Calculated properties

| Formula | Symmetry | System | Method | Remark | Result | experiment |
|---|---|---|---|---|---|---|
| AgI3V | #148 | - | r²SCAN+U+rVV10 | - | formation energy relative to the convex hull 24 meV/atom; crystal density 5.61 g/cm³; ΔHf (incl. SOC) -0.531 eV atom⁻¹ | - |
| α-cristobalite O2Si | #92 | - | r²SCAN | - | elastic constant C11 58.5 GPa; elastic constant C12 4.3 GPa; elastic constant C13 -8.8 GPa; elastic constant C33 46.8 GPa; elastic constant C44 75.3 GPa; elastic constant C66 27.9 GPa | C11 59.4 GPa (Brillouin scattering), C12 3.8 GPa (single crystal, Brillouin scattering), C13 -4.4 GPa (Brillouin scattering), C33 42.4 GPa (Brillouin scattering), C44 67.2 GPa (Brillouin scattering), C66 25.7 GPa (Brillouin scattering) |
| sulvanite-type Cu3NbS4 | - | vacancy on the sulfur sublattice, at the defect's most favorable μ limit | r²SCAN with HSE06 band edges | further charges may be stable | defect formation energy at the valence band maximum (q = +1) 1.92 eV; defect formation energy at the valence band maximum (q = 0) 3.19 eV; defect formation energy at the valence band maximum (q = -1) 5.53 eV; defect formation energy at the valence band maximum (q = -2) 8.53 eV | - |
| O7P2V | #15 | calculated at 600 K | r²SCAN+U | - | κ_lat (a axis) 3.7 W/(m K); lattice thermal conductivity along the b axis 3.6 W/(m K); c-axis lattice thermal conductivity 3.9 W/(m K) | - |
| tetragonal CdZnTe2 (100) [zincblende (110)]/benitoite-type BaTiSi3O9 (0001) heterojunction | - | - | r²SCAN+rVV10 with HSE06 band edges | - | VBM of CdZnTe2 relative to BaTiSi3O9 2.56 eV; CBM of CdZnTe2 relative to BaTiSi3O9 -0.976 eV | - |
| Be2F8K2Sr | #166 | - | r²SCAN | - | bandgap (r2SCAN, SOC not included) 8.36 eV | - |
| face-centered cubic Rh (111)/tetragonal MoSi2 (110), lattice match 2 | - | - | r²SCAN+rVV10 | - | work of separation per unit area 5.09 J m⁻²; closest atomic contact across the interface 2.52 angstrom; contact potential difference (CPD) 1.12 eV | - |
| GeMg2PtSr | #107 | - | PET-OMat-S (machine-learned potential) | - | incompressibility 56 GPa | - |
| GaAl4P5 | I-4 | - | r²SCAN+D3(BJ) | doubtful: it includes the strain energy of another functional's geometry | ΔEf -0.68 eV atom⁻¹ | - |
| R-3m KNdTe2(0001) on Fm-3m CaF2(111) | - | - | r²SCAN+rVV10 with HSE06 band edges | 4f levels left out | VBM of KNdTe2 relative to CaF2 7.45 eV; CBM of KNdTe2 relative to CaF2 -0.457 eV | - |
| Al3N4Y | #8 | neutral vacancy on the nitrogen sublattice, Wyckoff position 2a at (0.57, 0, 0.27), N-rich limit | r²SCAN | - | formation energy 3.52 eV | - |
| AgPt15Zn4 | #123 | - | r²SCAN | - | avg. Im ε_inter for λ from 800 to 2500 nm 49 | - |
| PuAsOSe2 | Pccm | - | r²SCAN | - | m(Pu) 4.21 μ_B | - |
| Al5O12Y3 | - | nitrogen interstitial migration, garnet, q = +3 | r²SCAN | this method missed its lab check | 3D migration barrier 1.04 eV | - |
| Al3InLa | #74 | - | r²SCAN | - | modulus of rigidity (G) 41.7 GPa; Young's modulus (Y) 104 GPa; lateral contraction ratio ν 0.24; crystal density 5.00 g/cm³; bulk modulus under hydrostatic loading 66.7 GPa; A^U 0.21 | - |
| Ir3Ge7 | Im-3m | (111) surface | r²SCAN | - | electron work function 4.41 eV | - |